Computed values

Formula; Space group; Case; observed; Theory; Volume [Å³/atom]
Rb2Ra2O3; C2/m; -; -; r2SCANh; 27.1
Ag₂Y₂TeSSe₂; Cm, No. 8; -; -; MACE-MPA-0 (machine-learned potential); 25.5
Ga₂NP; R3m, No. 160; -1% [1-100] uniaxial strain; -; DFT (r2SCAN); 15.5
Zn₄TiSc₃; P4/mmm, No. 123; -; -; DFT (r2SCAN); 17.7
monoclinic Ti₃Bi₄O₁₂; -; -; Ti3Bi4O12 (Fmmm): volume = 12.97 Å³/atom (diffraction); DFT (r2SCAN); 12.9
C₁₇H₁₆N₂O₄; P-1, No. 2; -; -; r2SCAN+rVV10; 9.2
MgCdSSe; P4/mmm; -; -; DFT (LDA); 19.7
Fe8Ag; I4/mmm; -1.2% biaxial strain in the (001) plane; -; PET-OMat-S (machine-learned potential); 12.3
GdTi₀.₇₅Cr₀.₂₅O₃; Pnma, No. 62; disordered solid solution; -; r2SCAN+U; 11.7
BeSrAsF; P4/nmm, No. 129; -; -; DFT (r2SCAN); 17.3
Cd₂MgTe₃; Cc, No. 9; +1% [010] uniaxial strain; -; DFT (r2SCAN); 34.8
AlIn₃O₆; Ia-3, No. 206; -; -; DFT (r2SCAN); 11.9